Computed values

Crystal  Symmetry  Case  experiment  Functional  Result
KSnP  P63mc  -  -  PET-OMAD-S (machine-learned potential)  lowest optical phonon at the zone centre (negative if imaginary) 39.96 cm⁻¹; mean linear thermal expansion coefficient at 300 K 6.212 10⁻⁶/K; thermal expansion coefficient across the c axis at 300 K 28.49 10⁻⁶/K; thermal expansion coefficient along the c axis at 300 K -38.34 10⁻⁶/K; mean Grüneisen parameter at 300 K 0.409; heat capacity at constant pressure at 300 K 70.92 J/(mol K)
antifluorite dipotassium oxide (K2O)  -  -  heat capacity 74.42 J/(mol K) (298 K), standard entropy 98 J/(mol K) (298 K)  PET-OMAD-S (machine-learned potential)  lowest optical phonon at the zone centre (negative if imaginary) 153.3 cm⁻¹; mean linear thermal expansion coefficient at 300 K 40.50 10⁻⁶/K; mean Grüneisen parameter at 300 K 2.089; heat capacity at constant pressure at 300 K 76.47 J/(mol K); entropy at 298.15 K 106.95 J/(mol K)
HgCdSe2  R3m, #160  -  -  DFT-PBEsol  lowest optical phonon at the zone centre (negative if imaginary) 25.75 cm⁻¹; mean linear thermal expansion coefficient at 300 K 3.475 10⁻⁶/K; mean Grüneisen parameter at 300 K 0.384; heat capacity at constant pressure at 300 K 96.80 J/(mol K); entropy at 298.15 K 185.64 J/(mol K)
FeHfSi  Pnma, #62  -  -  DFT-PBEsol  lowest optical phonon at the zone centre (negative if imaginary) 103.8 cm⁻¹; mean linear thermal expansion coefficient at 300 K 6.513 10⁻⁶/K; mean Grüneisen parameter at 300 K 1.473; heat capacity at constant pressure at 300 K 67.56 J/(mol K); entropy at 298.15 K 80.31 J/(mol K)
In2GaP2As  I-4m2  -  -  DFT-PBEsol  lowest optical phonon at the zone centre (negative if imaginary) 53.69 cm⁻¹; mean linear thermal expansion coefficient at 300 K 4.961 10⁻⁶/K; mean Grüneisen parameter at 300 K 0.646; heat capacity at constant pressure at 300 K 137.46 J/(mol K); entropy at 298.15 K 196.80 J/(mol K)
Be  P63/mmc  -  linear thermal expansion coefficient 11.5 10⁻⁶/K (α), linear thermal expansion coefficient 12 10⁻⁶/K (α, hcp, in the basal plane, 293 K), linear thermal expansion coefficient 11 10⁻⁶/K (along c, 291 to 593 K, X-ray diffraction), Grüneisen parameter 1.18 (from cV/beta extrapolated to 0 K), heat capacity 17 J/(mol K) (hexagonal)  PET-OMAD-S (machine-learned potential)  lowest optical phonon at the zone centre (negative if imaginary) 466.2 cm⁻¹; mean linear thermal expansion coefficient at 300 K 12.77 10⁻⁶/K; thermal expansion coefficient across the c axis at 300 K 13.84 10⁻⁶/K; thermal expansion coefficient along the c axis at 300 K 10.61 10⁻⁶/K; mean Grüneisen parameter at 300 K 1.374; heat capacity at constant pressure at 300 K 15.92 J/(mol K)
hcp titanium (Ti)  -  -  linear thermal expansion coefficient 8.8 10⁻⁶/K (298 to 373 K), Grüneisen parameter 1.15 (295 K, from tabulated expansion), heat capacity 6 cal/(mol K) (α, 298.16 K), standard entropy 30.7 J/(mol K) (298.15 K, evaluated compilation)  PET-OMAD-S (machine-learned potential)  lowest optical phonon at the zone centre (negative if imaginary) 135.9 cm⁻¹; mean linear thermal expansion coefficient at 300 K 3.926 10⁻⁶/K; mean Grüneisen parameter at 300 K 0.553; heat capacity at constant pressure at 300 K 23.33 J/(mol K); entropy at 298.15 K 30.18 J/(mol K)
Zn2BeSe3  I-4m2, #119  -  -  DFT-PBEsol  lowest optical phonon at the zone centre (negative if imaginary) 64.84 cm⁻¹; mean linear thermal expansion coefficient at 300 K 7.346 10⁻⁶/K; mean Grüneisen parameter at 300 K 0.839; heat capacity at constant pressure at 300 K 136.08 J/(mol K); entropy at 298.15 K 188.40 J/(mol K)
InLu3C  Pm-3m, #221  -  -  PET-OMAD-S (machine-learned potential)  lowest optical phonon at the zone centre (negative if imaginary) 82.86 cm⁻¹; mean linear thermal expansion coefficient at 300 K 8.702 10⁻⁶/K; mean Grüneisen parameter at 300 K 1.277; heat capacity at constant pressure at 300 K 115.95 J/(mol K); entropy at 298.15 K 191.05 J/(mol K)
MoP  P-6m2  at 8 GPa  -  PET-OMAD-S (machine-learned potential)  lowest optical phonon at the zone centre (negative if imaginary) 420.4 cm⁻¹; mean linear thermal expansion coefficient at 300 K 5.544 10⁻⁶/K; thermal expansion coefficient across the c axis at 300 K 7.173 10⁻⁶/K; thermal expansion coefficient along the c axis at 300 K 2.286 10⁻⁶/K; mean Grüneisen parameter at 300 K 1.638; heat capacity at constant pressure at 300 K 41.78 J/(mol K)
SnSi3  P-4m2, #115  -  -  DFT-PBEsol  lowest optical phonon at the zone centre (negative if imaginary) 92.17 cm⁻¹; mean linear thermal expansion coefficient at 300 K 3.158 10⁻⁶/K; mean Grüneisen parameter at 300 K 0.471; heat capacity at constant pressure at 300 K 85.40 J/(mol K); entropy at 298.15 K 102.60 J/(mol K)
CaCd2As2  P-3m1  -  -  PET-OMAD-S (machine-learned potential)  lowest optical phonon at the zone centre (negative if imaginary) 64.54 cm⁻¹; mean linear thermal expansion coefficient at 300 K 15.46 10⁻⁶/K; thermal expansion coefficient across the c axis at 300 K 11.88 10⁻⁶/K; thermal expansion coefficient along the c axis at 300 K 22.63 10⁻⁶/K; mean Grüneisen parameter at 300 K 1.431; heat capacity at constant pressure at 300 K 122.85 J/(mol K)
epsilon-titanium dihydride (TiH2)  -  pressurized to 6 GPa  TiH2 (Fm-3m) at ambient pressure: linear thermal expansion coefficient 12.53 10⁻⁶/K (powder, 303 to 673 K, in-situ EXAFS); TiH2 (I4/mmm) at ambient pressure: heat capacity 30.3 J/(mol K) (298.15 K), standard entropy 29.7 J/(mol K) (298.15 K)  DFT-PBEsol  lowest optical phonon at the zone centre (negative if imaginary) 1203 cm⁻¹; mean linear thermal expansion coefficient at 300 K 4.543 10⁻⁶/K; mean Grüneisen parameter at 300 K 1.063; heat capacity at constant pressure at 300 K 26.763 J/(mol K); entropy at 298.15 K 25.932 J/(mol K)
platinum monosulfide (PtS)  P4_2/mmc, #131  pressurized to 10 GPa  PtS (P42/mmc) at ambient pressure: heat capacity 10.37 cal/(mol K) (298 K), standard entropy 55.1 J/(mol K) (298 K)  DFT-PBEsol  lowest optical phonon at the zone centre (negative if imaginary) 108.3 cm⁻¹; thermal expansion coefficient along the c axis at 300 K 4.019 10⁻⁶/K; mean Grüneisen parameter at 300 K 0.307; heat capacity at constant pressure at 300 K 42.16 J/(mol K); entropy at 298.15 K 54.66 J/(mol K)
delafossite cuprous aluminate (CuAlO2)  R-3m, #166  -  linear thermal expansion coefficient 11.2 10⁻⁶/K (delafossite, along a, 298 to 1273 K), standard entropy 67 J/(mol K) (298 K)  DFT-PBEsol  lowest optical phonon at the zone centre (negative if imaginary) 154.8 cm⁻¹; mean linear thermal expansion coefficient at 300 K 6.564 10⁻⁶/K; thermal expansion coefficient across the c axis at 300 K 9.050 10⁻⁶/K; mean Grüneisen parameter at 300 K 1.155; heat capacity at constant pressure at 300 K 71.36 J/(mol K); entropy at 298.15 K 65.20 J/(mol K)
hexagonal vanadium diboride (VB2)  -  pressurized to 10 GPa  VB2 (AlB2 type, P6/mmm) at ambient pressure: heat capacity 46.98 J/(mol K); VB2 (P6/mmm) at ambient pressure: linear thermal expansion coefficient 7.6 10⁻⁶/K, linear thermal expansion coefficient 4.7 10⁻⁶/K (in the basal plane, 300 K, high-temperature X-ray powder diffraction), linear thermal expansion coefficient 7.6 10⁻⁶/K (300 to 1300 K)  PET-OMAD-S (machine-learned potential)  lowest optical phonon at the zone centre (negative if imaginary) 490.3 cm⁻¹; mean linear thermal expansion coefficient at 300 K 5.074 10⁻⁶/K; thermal expansion coefficient across the c axis at 300 K 6.058 10⁻⁶/K; thermal expansion coefficient along the c axis at 300 K 3.107 10⁻⁶/K; mean Grüneisen parameter at 300 K 1.333; heat capacity at constant pressure at 300 K 44.04 J/(mol K)
delafossite CuInO2  R-3m  -  -  DFT-PBEsol  lowest optical phonon at the zone centre (negative if imaginary) 123.5 cm⁻¹; mean linear thermal expansion coefficient at 300 K 4.169 10⁻⁶/K; thermal expansion coefficient across the c axis at 300 K 4.988 10⁻⁶/K; thermal expansion coefficient along the c axis at 300 K 2.532 10⁻⁶/K; mean Grüneisen parameter at 300 K 0.645; heat capacity at constant pressure at 300 K 80.88 J/(mol K)
chalcopyrite zinc tin antimonide (ZnSnSb2)  -  -  -  PET-OMAD-S (machine-learned potential)  lowest optical phonon at the zone centre (negative if imaginary) 39.92 cm⁻¹; mean linear thermal expansion coefficient at 300 K 3.595 10⁻⁶/K; mean Grüneisen parameter at 300 K 0.367; heat capacity at constant pressure at 300 K 96.44 J/(mol K); entropy at 298.15 K 172.20 J/(mol K)
fluorite-type barium chloride (BaCl2)  -  -  BaCl2 (Pnma): heat capacity 75.14 J/(mol K), standard entropy 123.7 J/(mol K) (298.15 K, evaluated compilation)  PET-OMAD-S (machine-learned potential)  lowest optical phonon at the zone centre (negative if imaginary) 122.8 cm⁻¹; mean linear thermal expansion coefficient at 300 K 30.95 10⁻⁶/K; mean Grüneisen parameter at 300 K 2.346; heat capacity at constant pressure at 300 K 77.46 J/(mol K); entropy at 298.15 K 128.07 J/(mol K)
A15 PtTi3  -  -  -  DFT-PBEsol  lowest optical phonon at the zone centre (negative if imaginary) 117.9 cm⁻¹; mean linear thermal expansion coefficient at 300 K 9.058 10⁻⁶/K; mean Grüneisen parameter at 300 K 1.806; heat capacity at constant pressure at 300 K 97.80 J/(mol K); entropy at 298.15 K 127.08 J/(mol K)
Ta3Sb  Pm-3n  -  -  DFT-PBEsol  lowest optical phonon at the zone centre (negative if imaginary) 88.29 cm⁻¹; mean linear thermal expansion coefficient at 300 K 6.965 10⁻⁶/K; mean Grüneisen parameter at 300 K 1.906; heat capacity at constant pressure at 300 K 98.04 J/(mol K); entropy at 298.15 K 146.12 J/(mol K)
half-Heusler PtTiGe  -  pressurized to 12 GPa  -  DFT-PBEsol  lowest optical phonon at the zone centre (negative if imaginary) 224.4 cm⁻¹; mean linear thermal expansion coefficient at 300 K 5.069 10⁻⁶/K; mean Grüneisen parameter at 300 K 1.456; heat capacity at constant pressure at 300 K 68.49 J/(mol K); entropy at 298.15 K 84.60 J/(mol K)
HgAl2Te4  I-4  -  -  PET-OMAD-S (machine-learned potential)  lowest optical phonon at the zone centre (negative if imaginary) 40.25 cm⁻¹; mean linear thermal expansion coefficient at 300 K 6.491 10⁻⁶/K; mean Grüneisen parameter at 300 K 0.451; heat capacity at constant pressure at 300 K 165.34 J/(mol K); entropy at 298.15 K 295.82 J/(mol K)
MgCdSe2  R3m, #160  -  -  DFT-PBEsol  lowest optical phonon at the zone centre (negative if imaginary) 42.39 cm⁻¹; mean linear thermal expansion coefficient at 300 K 4.479 10⁻⁶/K; mean Grüneisen parameter at 300 K 0.465; heat capacity at constant pressure at 300 K 94.36 J/(mol K); entropy at 298.15 K 151.32 J/(mol K)